Calculated properties

## GaLi2PTe(110) surface (No. 123), t_film = 10.1 Å
LDA results
WF: 4.78 eV

## Cu2NaP2 (No. 139)
r²SCAN+rVV10 results
volume: 14.7 Å^3/atom

## ReCsN2S (No. 57)
r2SCAN results
density ρ: 4.85 g/cm³
cohesive energy Ec: 4.65 eV atom⁻¹

## CdKP (No. 187)
a fit to the RPA's screening (on r²SCAN's bands) results
range-separation parameter: 1.14 Å⁻¹

## TaKS3 (No. 36)
HSE06 results
calculated bandgap: 0.97 eV

## InAlP2 (P3m1)
GFN1-xTB (tight binding) results
volume: 23.8 Å^3/atom

## antifluorite Li2Se, +1.6% [001] uniaxial strain
r2SCAN results
volume: 18.1 Å^3/atom
experiment: unstrained Li2Se (Fm-3m): volume = 18.05 Å³/atom (diffraction)

## TlAcTe2 (I41/amd)
r²SCAN, of the electrons alone, at long wavelengths results
Δn: 0.198
refr. index: 2.914